Formula & Space group & Case & Method & Result & experiment \\
\hline
GaHSnSr & P3m1, No. 156 & - & self-consistent phonons (a learned potential corrected by r2SCAN, on DFT's structure as the potential relaxed it when warm) & vibrational free energy at 300 K by SCPH in a potential corrected to r2SCAN 5.2 meV per atom; anharmonicity σ at 300 K by SCPH in a potential corrected to r2SCAN 0.34 & - \\
alpha-Ga & - & 5 GPa & MACE-MPA-0 (machine-learned potential) & volume 18.6 Å³/atom & Ga (Cmce) at ambient pressure: volume 19.59 Å³/atom (diffraction) \\
La7Lu & Fm-3m, No. 225 & - & PBEsol with the coupling to phonons & Sommerfeld coefficient γ 56.87 mJ/(mol K²) & - \\
BLiO2 & C2, No. 5 & - & r2SCAN+rVV10 & net magnetic moment 0.00 μB/atom & - \\
Be2W & Fd-3m, No. 227 & - & time-dependent LDA & main peak of electron energy loss by TDDFT 22.9 eV & - \\
TiNb2 & P-3m1 & - & MACE-MPA-0 (machine-learned potential) & volume 17.9 Å³/atom & - \\
Mo3S4Zn & P1, No. 1 & - & r2SCAN meta-GGA & volume 17.8 Å³/atom & - \\
NSr2Tl & Cmcm, No. 63 & wavelength: 633, thickness: 10 & r2SCAN, from the optical spectrum & plasma energy of the free electrons 2.75 eV & - \\